Calculated properties

Q: What does PET-OMAD-S (machine-learned potential) give for tetragonal sodium zinc antimonide (#129) ((001) in-plane biaxial strain of +1%)?
A: The energy difference ΔE with respect to the unstrained lattice is 1.038 meV per atom and the mean in-plane normal stress in the tension-positive convention is 0.683 GPa.

Task: estimate the r2SCAN, from the Fermi surface result for cubic Ta6NbAl (#200).
Answer: mean plasma frequency 3.02 eV

Task: estimate the DFT-r2SCAN result for cubic AuPb2 (#225).
Answer: volume 28 Å³ per atom
Experimentally, AuPb2 (I4/mcm) has a volume of 25.13 Å³/atom (diffraction).

Task: estimate the r2SCAN+U result for rhombohedral CaNiO3 (#148).
Answer: calculated smallest direct gap 1.80 eV

Task: estimate the DFT-r2SCAN result for tetragonal Cs3Rh6Bi2As4 (#107).
Answer: net magnetization 0.0 μB/atom

Q: What does DFT-PBEsol give for monoclinic LiCrF4 (#10)?
A: The maximum site-projected spin moment is 2.319 Bohr magnetons.

Task: estimate the DFT-r2SCAN result for orthorhombic V2IrB2 (#71).
Answer: volume 10 Å³ per atom

Task: estimate the HSE06+D3 result for trigonal Lu2SiBr2 (#164).
Answer: calculated bandgap 0.2 eV

Q: What does r2SCAN+D4 give for triclinic Hg3O2Cl (#2)?
A: The net magnetization is 0.0 μB/atom.

Q: What does rev-vdW-DF2 give for a substitutional Br impurity at the Se site in monoclinic silicon(IV) selenide (#15) (substitution level 1/24)?
A: The calculated maximum gap around the Fermi energy is 1.192 eV and the calculated gap between the highest occupied and lowest unoccupied levels is 0.000 eV.
In experiments on undoped SiSe2 (phase not stated), the band gap is 2.4 eV.

Q: What does DFT-PBEsol give for cubic ordered Na0.25Li0.75Cl (#221)?
A: The volume is 18 Å³ per atom.

Q: What does DFT-r2SCAN give for tetragonal BaPtGe2P (#107)?
A: The net magnetization is 0.0 μB/atom.

Task: estimate the r2SCAN+rVV10 result for monoclinic Li2Ge3ON4 (#4).
Answer: net magnetization 0.0 μB/atom

Q: What does DFT-PBEsol give for NiSi2 (Fm-3m) (+4.5% shear strain between [001] and [110])?
A: The N(E) within ~0.2 eV of EF is 0.303 states/eV per atom, the average band velocity magnitude at EF is 6.255 10⁵ m/s, the directionally averaged bare plasma frequency is 5.604 eV, the bulk resistivity × MFP, directional mean is 12.32 10⁻¹⁶ Ω m², the energy difference ΔE with respect to the unstrained lattice is 6.379 meV per atom and the τ is 3.593 GPa.
When unstrained NiSi2 (Fm-3m) is measured, the plasma energy is 4.6 eV.

Q: What does DFT-HSE06 give for rhombohedral Zn3Ga2Se6 (#146)?
A: The calculated bandgap is 2.2 eV.

Task: estimate the r2SCAN+rVV10 result for BaCdTe2 (Pnma).
Answer: density 5.70 g/cm^3, signed distance to the hull of all other phases (positive above) 42 meV per atom and cohesive energy Ec 3.42 eV per atom